Simulation summary

PBEsol+DMFT run on Fe6MgGe4, (0001)-oriented film, slab thickness of about 13 Å, indexed in the ordered cell, Ge atoms nearest the surface replaced with Pb finished: Sommerfeld coefficient = 174.9 mJ/(mol K²)
PBEsol+DMFT run on TaNbB4 (P6/mmm) finished: Sommerfeld coefficient = 5.022 mJ/(mol K²)
PBEsol+DMFT run on orthorhombic CuSrS2 (Cmcm) finished: Sommerfeld coefficient = 1.268 mJ/(mol K²)
PBEsol+DMFT run on CoRu4, (0001)-oriented film, approximately 11 Å thick, {111} in cubic notation finished: Sommerfeld coefficient = 27.260 mJ/(mol K²)
PBEsol+DMFT run on D022 Pt3V (I4/mmm) finished: Sommerfeld coefficient = 15.244 mJ/(mol K²)
PBEsol+DMFT run on NiSi2 (Fm-3m), -1% biaxial strain in the (001) plane finished: Sommerfeld coefficient = 2.121 mJ/(mol K²)
PBEsol+DMFT run on tetragonal Cu3Ni4 (I4/mmm), cell parameters taken from Zn4Cu3 finished: Sommerfeld coefficient = 70.14 mJ/(mol K²)
PBEsol+DMFT run on Zr2WTiSi4 (Pm) finished: Sommerfeld coefficient = 10.440 mJ/(mol K²)
PBEsol+DMFT run on cubic Ga2CuRu (Fm-3m) finished: Sommerfeld coefficient = 4.984 mJ/(mol K²)
PBEsol+DMFT run on Lu3FeSb (Pm-3m) finished: Sommerfeld coefficient = 12.175 mJ/(mol K²)
PBEsol+DMFT run on Nb2GeC MAX phase finished: Sommerfeld coefficient = 3.744 mJ/(mol K²)
PBEsol+DMFT run on monoclinic PbRuLaSi (P2_1/m), +2% strain applied along the [010] axis finished: Sommerfeld coefficient = 3.764 mJ/(mol K²)
PBEsol+DMFT run on orthorhombic MoB, +1% equibiaxial strain in (010) finished: Sommerfeld coefficient = 2.406 mJ/(mol K²); vs measured: unstrained MoB (phase not stated): Sommerfeld coefficient 2.32 mJ/(mol K²)
PBEsol+DMFT run on trigonal V4HfSe10 (P-3m1) finished: Sommerfeld coefficient = 74.67 mJ/(mol K²)
PBEsol+DMFT run on tetragonal AlPt2Ti (P4/mmm) finished: Sommerfeld coefficient = 8.084 mJ/(mol K²)
PBEsol+DMFT run on tetragonal Co8WTiTa2 (P-4m2), 6 GPa finished: Sommerfeld coefficient = 75.28 mJ/(mol K²)
PBEsol+DMFT run on cubic NbBaO3, 15 GPa finished: Sommerfeld coefficient = 3.780 mJ/(mol K²)
PBEsol+DMFT run on Ti4N (Pm-3m) finished: Sommerfeld coefficient = 15.090 mJ/(mol K²)
PBEsol+DMFT run on cubic PtMn3 (Pm-3n) (remark: not the ground state) finished: Sommerfeld coefficient = 67.28 mJ/(mol K²)
PBEsol+DMFT run on tetragonal Zn3HfTi2 (P4/mmm) finished: Sommerfeld coefficient = 3.726 mJ/(mol K²)
PBEsol+DMFT run on CoCuO3 (C2/m) finished: Sommerfeld coefficient = 22.695 mJ/(mol K²)
PBEsol+DMFT run on hexagonal Co2B3 (P6_3/mmc) finished: Sommerfeld coefficient = 6.670 mJ/(mol K²)
PBEsol+DMFT run on ZrTi2PdO (I4/mcm) finished: Sommerfeld coefficient = 13.890 mJ/(mol K²)
PBEsol+DMFT run on 1T-NbS2 (P-3m1), -1% uniaxial strain along [0001] finished: Sommerfeld coefficient = 5.214 mJ/(mol K²); vs measured: NbS2 (P63/mmc): Sommerfeld coefficient 18.39 mJ/(mol K²) (below 10 K, from the heat capacity, on a polycrystal)